compound	space group	theory	bulk elastic modulus [GPa]	measured
SrCa2NAs	P4/mmm	GAM	48	-
BiF5	I4/m	r²SCAN+rVV10	31	-
PdBiSr$_2$O$_6$	P2$_1$/c, No. 14	r2SCAN meta-GGA	140	-
Fe$_2$Ba$_3$O$_6$	I4/mmm, No. 139	r²SCAN+U	105	-
La2RuPt3Ga4	P-4m2	r2SCAN meta-GGA	131	-
Rh$_5$FeMg$_4$	P4/mmm, No. 123	r2SCAN meta-GGA	141	-
Sb$_2$O$_5$	Cmmm, No. 65	r2SCAN meta-GGA	190	-
NiSi	Pmmn, No. 59	DFT (PBEsol)	189	bulk modulus = 162 GPa (powder, 300 K, diamond anvil cell XRD to 44 GPa)
Sc3O	P63/mcm	r2SCAN meta-GGA	87	-
CoCuTeO$_6$	Pc, No. 7	r²SCAN+U	200	-
BaCaSi2	Pmc21	r2SCAN meta-GGA	40	-
ordered In$_{0.5}$Al$_{0.25}$Ga$_{0.25}$S$_{0.5}$Se$_{0.5}$	Pm, No. 6	rVV10	32	-
Zr2Pd2AgAuIn2	P-4m2	r2SCAN meta-GGA	138	-
ordered Mg$_{0.5}$Cd$_{0.5}$O	P4/mmm, No. 123	DFT (PBEsol)	151	-
Ta2NbAlB8	P6/mmm	r2SCAN meta-GGA	261	-
IrHg$_3$O$_6$	C2/c, No. 15	r2SCAN meta-GGA	49	-